formula	symmetry	case	theory	result	measured
rock-salt indium(II) telluride	-	-	isotropic Eliashberg theory in r2SCAN	T_c obtained from the isotropic Eliashberg equations with the r²SCAN functional 3.4 K	superconducting temperature 3.51 K (by magnetisation, on a polycrystal)
SrBiO2Br	Cmcm	-	a fit to the RPA's screening (on r2SCAN's bands)	screening parameter μ 1.27 Å⁻¹	-
CuAl2-type Zr2Fe	-	-	DFT (LDA)	volume per atom 17 Å³/atom	volume 19.01 Å³/atom (diffraction)
K3Sb3O8	P-3m1	-	DFT-r2SCAN	computed bandgap energy 1.3 eV	-
NaAgWSe4	I222	-	rev-vdW-DF2	density 5.27 g/cm³; E_compound − E_competing phases 125 meV per atom	-
alpha-GeTe	R3m	-	DFT-r2SCAN	lowest zone-center optical phonon frequency (negative if imaginary) 104.5 cm^-1	-
LiPdGa2	Fm-3m	-	DFT (LDA)	lowest zone-center optical phonon frequency (negative if imaginary) 150.8 cm^-1	-
2H-LiNbS2	P63/mmc	P = 6 GPa	DFT-PBEsol	volume per atom 14 Å³/atom	LiNbS2 (P63/mmc) at ambient pressure: volume 15.49 Å³/atom (diffraction)
Bi2CdS4	Fd-3m	-	DFT-PBEsol	high-frequency dielectric constant 10.19; lowest optical phonon frequency at Γ 27 cm^-1; max. Gamma-point phonon frequency (incl. LO/TO splitting) 315 cm^-1	-
TeSe2	C2	-	DFT-HSE06	computed direct gap E_g^dir 1.31 eV	-
nickel(I) fluoride (NiF)	I-4m2	-	DFT-r2SCAN	density 5.91 g/cm³; E_compound − E_competing phases 789 meV per atom; atomization energy per atom 3.67 eV/atom; DOS at E_F 0.33 per eV per atom	-
In2AlSb3	I-4m2	-	DFT (LDA)	volume per atom 32 Å³/atom	-